tetragonal TlBaLaCuO5 (space group P4mm, no. 99) by r2SCAN → mean atomic volume 14.8 Å³ per atom
AlB2-type lutetium diboride (space group P6/mmm, no. 191) by PBE → mean atomic volume 11.2 Å³ per atom; vs experimental value: volume = 11.26 Å³/atom (diffraction)